DFT results

With r2SCAN+U shifted to the HSE06 gap, we obtain for GaVF4 (space group C2/c) a calculated onset above band gap of 0.01 eV, an onset of direct absorption at 10 per μm of 2.71 eV, a direct absorption at 589 nm of 0.00 per μm and an efficiency of an ideal solar cell 0.5 μm thick by direct absorption of 11.1 %.
Calculations on free carriers (electrons) in BaAsS<sub>2</sub> (space group P2<sub>1</sub>/c) with HSE06 + SOC yield a highest power factor over relaxation time (300 K) of 8.3 ×10¹⁰ W/(m K² s), a highest power factor over relaxation time (600 K) of 18 ×10¹⁰ W/(m K² s) and a highest power factor over relaxation time (900 K) of 27 ×10¹⁰ W/(m K² s).
With r2SCAN0, we obtain for CsGeB3O7 (space group Pna21) a lattice constant a of 9.536 Å, a lattice constant b of 9.840 Å and a lattice constant c of 6.990 Å. When it is measured, a = 9.542, b = 9.823, c = 7.009 Å (293 K, diffraction, on the paper's own axes).
With DFT-PBEsol, we obtain for PtRuO<sub>4</sub> (space group Cmmm) (+2.4% biaxial strain in the (001) plane, other dimensions held) a density of states within about 0.2 eV of the Fermi level of 0.672 states/eV per atom, an energy relative to the unstrained cell of 19.61 meV/atom and a mean in-plane stress, positive in tension of 11.61 GPa.